[rev-vdW-DF2] tantalum molybdenum selenide Ta4MoSe10 (P-3m1, No. 164): calculated electronic band gap = 0.00 eV
[SG4] intermetallic Ru7Mn3 (P3m1, No. 156): calculated electronic band gap = 0.00 eV
[r2SCAN+rVV10] intermetallic V5Pd (Cmmm, No. 65), uniaxial [001] strain of -2.25%, laterally clamped: calculated electronic band gap = 0.00 eV
[HSE06 hybrid DFT] sodium lead protactinium oxide Na2PbPa2O7 (Imm2, No. 44): calculated electronic band gap = 4.89 eV
[HSE06 hybrid DFT] Na4Ca2SiP4 (Cc): calculated electronic band gap = 1.70 eV
[HISS] intermetallic RuIn3, (100) thin film, roughly 10 Å in thickness, outermost In sites occupied by Tl: calculated electronic band gap = 0.00 eV
[B1WC] AgGaP2SeS5 (P1, No. 1): calculated electronic band gap = 2.02 eV
[an optimally tuned hybrid with spin-orbit coupling] barium mercury sulfide Ba2HgS5 (Pnma, No. 62), geometry: r2SCAN-rVV10: calculated electronic band gap = 3.37 eV
[PBEsol+DMFT] α-NiS (P63/mmc): calculated electronic band gap = 0.00 eV; vs expt.: band gap 0.15 eV (hexagonal NiAs-type, low-temperature phase, single crystal, optical reflectivity)
[GW (G0W0@HSE06)] yttrium iridium oxide Y3IrO6 (R-3, No. 148): calculated electronic band gap = 4.66 eV
[HSE06 hybrid DFT] SrMnSi4O10 (P4/ncc, No. 130): calculated electronic band gap = 3.74 eV
[DFT (PBEsol)] titanium sulfide Ti3S (Cmcm, No. 63), (110) surface plane, d_slab = 9.4 Å: calculated electronic band gap = 0.00 eV; vs expt.: bulk Ti3S (phase not stated): band gap 0 eV (metallic, no gap)